First-principles data

With r2SCAN shifted to the HSE06 gap+SOC, we obtain for tetragonal Cs2TlCa2F7 (I4/mmm) a long-wavelength limit of the optical refractive index n_∞ of 1.58, an optical dielectric constant of 2.51, a 589 nm refractive index of 1.60, a long-wavelength refractive-index anisotropy of 0.001, a Δn at 589 nm of 0.000 and an Abbe coefficient of 49.
Calculations on orthorhombic BaLu2O4 (Cmcm) with DFT-r2SCAN yield a constant-volume specific heat capacity at 298 K of 0.268 J g⁻¹ K⁻¹.
Calculations on the (100) facet of orthorhombic YMn2PN (Cmcm) (slab thickness = 3.6 Å) with DFT-r2SCAN (remark: doubtful) yield a density of states N(E) averaged over approximately E_F ± 0.2 eV of 0.342 states/eV per atom.
Calculations on rhombohedral LaAuO2 (R-3m) (at p = 4 GPa) with DFT-PBEsol yield a theoretical electronic band gap of 2.38 eV.
Calculations on SrPbHf2O6 (Pmma) (Pmma order with 67% unlike pairs) with PBE0 yield a median of the optical transition energies of 9.217 eV.
With DFT-HSE06, we obtain for triclinic RbCoFeF6 (P-1) a largest unsigned sphere-projected magnetic moment among iron sites of 4.10 μ_B, a largest unsigned sphere-projected magnetic moment among cobalt sites of 2.63 μ_B and a largest unsigned sphere-projected magnetic moment among fluorine sites of 0.12 μ_B.
With r2SCAN+U and HSE06, we obtain for orthorhombic ZnCo3F8 (C222) an elastic modulus c11 of 77.4 GPa, an elastic modulus c12 of 38.4 GPa, an elastic modulus c13 of 50.1 GPa, an elastic modulus c22 of 79.5 GPa, an elastic modulus c23 of 42.1 GPa and an elastic modulus c33 of 129 GPa.
Calculations on Sc6ZnTe2 (P-62m) with DFT-PBEsol yield a density of states N(E) averaged over approximately E_F ± 0.4 eV of 1.144 states/eV per atom.
With DFT-HSE06, we obtain for monoclinic Rb3HfF7 (Cm) a theoretical electronic band gap of 8.05 eV.
Calculations on rhombohedral PbBi2Te2S2 (R-3m) with r2SCAN+rVV10 yield an effective mass of electrons of 0.15 m0.
When KCuO2 (Cmcm) is measured, the volume is 17.33 Å³/atom (diffraction). With DFT-r2SCAN, we obtain for orthorhombic KCuO2 (Cmcm) an average volume per atom of 17.3 A^3/atom.
With DFT-r2SCAN, we obtain for orthorhombic YPdCu (Cmcm) a ΔH_f of -0.59 eV per atom.